Calculated properties

Task: estimate the HSE result for Pb5Se4Te (space group C2/m).
Answer: volume 30.4 Å³/atom

Q: What does r²SCAN give for YNi$_{2}$Sn$_{2}$ (space group C2/m, No. 12)?
A: The interband ε2 (3 eV) is 13 and the interband ε2 (5 eV) is 9.7.

Task: estimate the r²SCAN+rVV10 result for NaZn2AlS4 (space group I-42m).
Answer: volume 20.8 Å³/atom

Task: estimate the Boltzmann equation in r²SCAN+U result for MgMo2O4 (space group Fd-3m).
Answer: share of the lattice thermal conductivity that is tunnelling between modes at 300 K by the Boltzmann equation in r2SCAN+U 1.59 % and mean width of the phonons, as a share of their frequency, in r2SCAN+U at 300 K 0.5 %

Q: What does r²SCAN with HSE06 band edges give for interstitial Au in BaAu2O4 (space group I41/a) (in equilibrium with the phases into which the crystal would decompose)?
A: The formation energy with Fermi level at valence band top (charge +2) is 3.11 eV and the formation energy with Fermi level at valence band top (charge +1) is 2.19 eV.

Q: What does r²SCAN+rVV10 give for the (010) surface plane of Cu$_{2}$SnTe$_{3}$ (space group Imm2, No. 44)?
A: The work function is 4.55 eV.

Q: What does r²SCAN give for NaTlOsF$_{6}$ (space group P312, No. 149)?
A: The energy above hull is 47 meV/atom, the cohesive energy is 4.03 eV/atom, the density is 5.36 g/cm³ and the formation energy with spin-orbit coupling is -2.178 eV/atom.

Task: estimate the r²SCAN + SOC result for conduction-band electrons in brannerite cadmium metavanadate.
Answer: highest power factor over relaxation time (300 K) 24 ×10¹⁰ W/(m K² s), highest power factor over relaxation time (600 K) 38 ×10¹⁰ W/(m K² s) and highest power factor over relaxation time (900 K) 40 ×10¹⁰ W/(m K² s)

Task: estimate the r²SCAN+rVV10 result for Ba$_{3}$GeI$_{2}$ (space group Fddd, No. 70).
Answer: electrons per atom (filled shells, I 5p) 5.7 and band centre from the valence band top (filled shells, I 5p) -4.66 eV

Q: What does HSE give for barium stannate (BaSnO$_{3}$) (space group Pnma, No. 62) (remark: doubtful: it relaxed to a cell whose proportions differ from the given one's by over 8%)?
A: The theoretical band gap is 3.97 eV.
As measured, BaSnO3 (cubic perovskite, Pm-3m) has a band gap of 2.95 eV (single crystal, optical transmission).

Q: What does GGA-PBEsol give for La$_{5}$TlSe$_{4}$ (space group I4/m, No. 87)?
A: The volume is 28.6 Å³/atom.

Task: estimate the GGA-PBEsol result for ordered Mg$_{0.5}$Zn$_{0.5}$S (space group Pna2$_{1}$, No. 33) (+0.5% biaxial strain in the (001) plane).
Answer: energy relative to the unstrained cell 0.374 meV/atom and mean in-plane stress, positive in tension 0.572 GPa